{"formula": "cubic Sc2PdAg", "sg": "Fm-3m, cubic", "xc": "AM05", "formation energy [eV/atom]": -0.58}
{"formula": "orthorhombic YPt6Cu6", "sg": "Immm, orthorhombic", "xc": "r²SCAN", "Drude plasma frequency [eV]": 3.97, "root mean square (RMS) electron velocity on the Fermi surface [×10⁵ m/s]": 5.30, "ρ_0 × λ [×10⁻¹⁶ Ω m²]": 17.5, "ω_p,min [eV]": 3.47, "Drude plasma energy (maximum over directions) [eV]": 4.32, "ρ_0λ along the best axis [×10⁻¹⁶ Ω m²]": 14.8}
{"formula": "orthorhombic Sr4SbBr5", "sg": "Immm, orthorhombic", "xc": "r2SCAN+rVV10", "EFG V_zz (Sb) [×10²¹ V/m²]": 7.09, "EFG asymmetry parameter η at the Sb site": 0.43, "modulus of the antimony nuclear quadrupole coupling e²Qq/h [MHz]": 93.1, "highest-frequency Sb NQR line [MHz]": 27.0}
{"formula": "trigonal NaCdAcBr6", "sg": "P-31c, trigonal", "xc": "r2SCAN+rVV10", "EFG V_zz (Ac) [×10²¹ V/m²]": 9.12, "EFG asymmetry parameter η at the Ac site": 0.00, "EFG V_zz (Br) [×10²¹ V/m²]": 13.4, "EFG asymmetry parameter η at the Br site": 0.99, "modulus of the bromine nuclear quadrupole coupling e²Qq/h [MHz]": 99.9, "highest-frequency Br NQR line [MHz]": 57.6}
{"formula": "monoclinic NaSr2YSe4", "sg": "P2/m, monoclinic", "xc": "r2SCAN+rVV10", "minimum yttrium–selenium bond distance d_min [Å]": 2.86, "minimum sodium–selenium bond distance d_min [Å]": 2.96, "minimum strontium–selenium bond distance d_min [Å]": 3.04}
{"formula": "monoclinic Li2Ba2ZrSe4S", "sg": "Cm, monoclinic", "xc": "GGA-PBEsol", "formation energy [eV/atom]": -1.66}
{"formula": "monoclinic AgInGa4Te8", "sg": "C2, monoclinic", "xc": "r2SCAN+rVV10 and r2SCAN", "C44 [GPa]": 26.4, "C55 [GPa]": 13.3, "C66 [GPa]": 26.7, "C15 [GPa]": 0.4, "C25 [GPa]": 0.1, "C35 [GPa]": -0.4}
{"formula": "monoclinic K3NpO4(O2)", "sg": "P21/c, monoclinic", "xc": "r²SCAN", "formation energy [eV/atom]": -2.15}
{"formula": "Ag3OsCl2F6", "sg": "C2/m", "xc": "r²SCAN", "formation energy [eV/atom]": -1.45}
{"formula": "tetragonal Ce2CdO2Se2", "sg": "P42/nmc, tetragonal", "xc": "r2SCAN+U and HSE06", "total (electronic + ionic) dielectric constant": 24.1}
{"formula": "tetragonal Mg4GeSe5", "sg": "I4/m, tetragonal", "case": "(001)-plane biaxial strain: +1%", "xc": "GGA-PBEsol", "total (electronic + ionic) dielectric constant": 54.5}
{"formula": "Ca2InIrO6", "sg": "P21/c", "xc": "r²SCAN", "magnetic moment per atom [μB per atom]": 0.00}
{"formula": "orthorhombic magnesium tetraboride", "sg": "Pnma, orthorhombic", "xc": "r²SCAN", "Frohlich parameter (hole)": 0.55, "Fröhlich coupling constant α_e": 0.73}
{"formula": "monoclinic Hf3TaSiGe", "sg": "C2, monoclinic", "xc": "HSE03+SOC", "electronic density of states near the Fermi level (within about 0.4 eV) [states/eV per atom]": 0.356}
{"formula": "tetragonal tantalum borate", "sg": "I41/amd, tetragonal", "case": "hole transport", "xc": "HSE06+SOC", "maximum power factor per unit relaxation time (PF/τ) at 300 K [×10¹⁰ W/(m K² s)]": 9.6, "maximum power factor per unit relaxation time (PF/τ) at 600 K [×10¹⁰ W/(m K² s)]": 24, "maximum power factor per unit relaxation time (PF/τ) at 900 K [×10¹⁰ W/(m K² s)]": 43}
{"formula": "monoclinic ordered Cd0.25Zn0.75S0.5Se0.5", "sg": "Pm, monoclinic", "xc": "Stillinger-Weber (force field)", "volume [Å³/atom]": 22.5}
{"formula": "cubic WNi4Cu", "sg": "F-43m, cubic", "xc": "MACE-MPA-0 (machine-learned potential)", "bulk elastic modulus [GPa]": 260}
{"formula": "C26H20N2O4S4", "sg": "P-1", "xc": "r2SCAN+rVV10 shifted to the HSE06 gap", "long-wavelength index of refraction": 2.15, "electronic contribution to the dielectric constant": 4.64, "index of refraction at 589 nm": 2.51, "static electronic birefringence": 1.119, "birefringence at 589 nm": 1.189, "threshold energy for direct absorption of 1 per micrometer [eV]": 1.72}
{"formula": "Ni3In", "sg": "P63/mmc", "case": "+1.5% biaxial strain in the (0001) plane", "xc": "HSE", "magnetic moment per atom [μB per atom]": 0.42}
{"formula": "C-type scandium oxide", "case": "N–H complex (N_{O}–H_{i})", "xc": "HSE", "metastable transition level (3+/4+) above E_v [eV]": 0.94, "metastable transition level (3+/4+) below E_c [eV]": 4.76, "metastable triple donor level (2+/3+) above E_v [eV]": 1.36, "metastable triple donor level (2+/3+) below E_c [eV]": 4.34, "metastable double donor level (+/2+) above E_v [eV]": 1.73, "metastable double donor level (+/2+) below E_c [eV]": 3.97}
{"formula": "tetragonal Cr5Si3 (101) surface", "sg": "I4/mcm, tetragonal", "case": "spin polarisation off", "xc": "GGA-PBEsol", "work function Φ [eV]": 4.61}
{"formula": "2H-molybdenum diselenide", "xc": "HSEsol", "calculated electronic band gap [eV]": 1.50, "experimental value": "band gap = 1.2 eV (single crystal, optical absorption)"}
{"formula": "CsBe2H5", "sg": "P4132", "xc": "r²SCAN", "electron density-of-states effective mass [m0]": 6.4, "effective density of states in the conduction band at 300 K [cm^-3]": 4.1e+20, "CB1–CB2 separation [eV]": 0.00, "hole eff. mass [m0]": 3.3, "valence band DOS mass [m0]": 7.5, "effective density of states in the valence band at 300 K [cm^-3]": 5.1e+20}
{"formula": "Zn3TeO6", "sg": "R3", "xc": "r²SCAN", "highest linear electro-optical (Pockels) coefficient [pm/V]": 1.37, "maximum n³r [pm/V]": 12.1, "largest n³r divided by the dielectric constant along the field [pm/V]": 0.81}